{"compound": "ordered Sn0.25Si0.75", "space_group": "P-4m2", "method": "DFT-PBE", "formation energy [eV atom⁻¹]": 0.12}
{"compound": "rocksalt ClNa", "space_group": "Fm-3m", "system": "at 2 GPa", "method": "DFT-PBE", "conduction-band effective mass [mₑ]": 0.40}
{"compound": "S4W", "space_group": "C2", "method": "r2SCAN+D4", "conduction-band density of states effective mass [mₑ]": 1.63, "m*_DOS,h [mₑ]": 1.93, "minimum VB1–VB2 splitting over states near the VBM [eV]": 0.31, "hole effective mass in the heaviest direction [mₑ]": 19.79, "vertical energy spacing from the valence band edge to the next band below [eV]": 0.35}
{"compound": "ScAlN2", "space_group": "R-3m", "system": "-2.4% biaxial strain in the (0001) plane, other dimensions held", "method": "SevenNet-l3i5 (machine-learned potential)", "energy relative to the unstrained structure [meV/atom]": 19.14, "mean biaxial stress (tension positive) [GPa]": -13.52}
{"compound": "LaLuSe3", "space_group": "Cmcm", "method": "r2SCAN+rVV10", "density [g/cm³]": 6.90, "energy above the lowest-energy combination of other phases [meV/atom]": -10, "crystal binding energy relative to isolated atoms [eV atom⁻¹]": 5.62}
{"compound": "WSe2 with 10^20.54 niobium dopant atoms per cubic centimetre, synthesized at 1100 °C with the anion share set to 0.6", "method": "HSE06 defect energies in mass action", "decimal logarithm of the hole number density per cubic centimetre": 20.54, "log₁₀(solubility/cm⁻³)": 21.03, "dopant supersaturation [eV]": -0.328}
{"compound": "F6O2RuV", "space_group": "P21", "method": "r2SCAN+U", "atomic volume [Å^3/atom]": 12.8}
{"compound": "CuNiO8Te2", "space_group": "P21/c", "method": "DFT-HSE06", "theoretical minimum direct band gap [eV]": 2.42}
{"compound": "Ti", "space_group": "P6/mmm", "system": "at 12 GPa", "method": "GFN1-xTB (tight binding)", "frequency of the lowest Γ-point optical mode (negative values denote imaginary frequencies) [cm⁻¹]": -88.35}
{"compound": "O6V2Zn", "space_group": "Pbcn", "method": "DFT-HSE06", "theoretical E_g [eV]": 3.51, "measured": "O6V2Zn (C2/m): band gap = 2.09 eV (powder, diffuse reflectance)"}
{"compound": "NaSbSe2", "space_group": "R-3m", "method": "DFT-r2SCAN", "density [g/cm³]": 4.86, "crystal binding energy relative to isolated atoms [eV atom⁻¹]": 2.89, "measured": "NaSbSe2 (β, NaCl type, high-temperature modification, Fm-3m): density = 4.68 g/cm³ (directly measured, not X-ray density)"}
{"compound": "Ti4C2N", "space_group": "C2/m", "method": "DFT-r2SCAN", "density [g/cm³]": 4.81, "crystal binding energy relative to isolated atoms [eV atom⁻¹]": 6.78, "electronic DOS g(E_F) [per eV per atom]": 0.35}
{"compound": "Ba2CeO6Sn", "space_group": "I4/m", "method": "DFT-r2SCAN", "formation energy [eV atom⁻¹]": -2.97}
{"compound": "TlLuHgSe3", "space_group": "P-1", "method": "rev-vdW-DF2", "atomic volume [Å^3/atom]": 27.8}
{"compound": "CrO4Pt", "space_group": "I41md", "method": "PBEsol+DMFT at 600 K, paramagnetic", "max. local √⟨m_z²⟩ (DMFT) [μ_B]": 2.70, "DMFT long-time local moment along one axis in the paramagnetic state, maximum over sites [μ_B]": 2.4, "charge gap of the paramagnetic DMFT solution [eV]": 0.0}
{"compound": "F2Hg", "space_group": "Fm-3m", "method": "optB88-vdW", "hole effective mass (harmonic mean over directions) [mₑ]": 2.695}